Simulation summary

formula  space group  theory  volume at 300 K with vibrations by r2SCAN [Å³ per atom]  expt.
MnP-type NiSi  Pnma  r2SCAN, at 300 K with vibrations  12.03  volume 12.09 Å³/atom (diffraction)
tetragonal LaNi2P2 (lanthanum nickel phosphide)  I4/mmm  r2SCAN, at 300 K with vibrations  16.16  volume 15.47 Å³/atom (diffraction)
MoRhP  Pnma  r2SCAN, at 300 K with vibrations  13.65  -
tetragonal Zn3BeS4 (zinc beryllium sulfide)  I-42m  r2SCAN+rVV10, at 300 K with vibrations  18.13  -
orthorhombic Ca2SnS4 (calcium tin sulfide)  Pbam  r2SCAN+rVV10, at 300 K with vibrations  22.87  -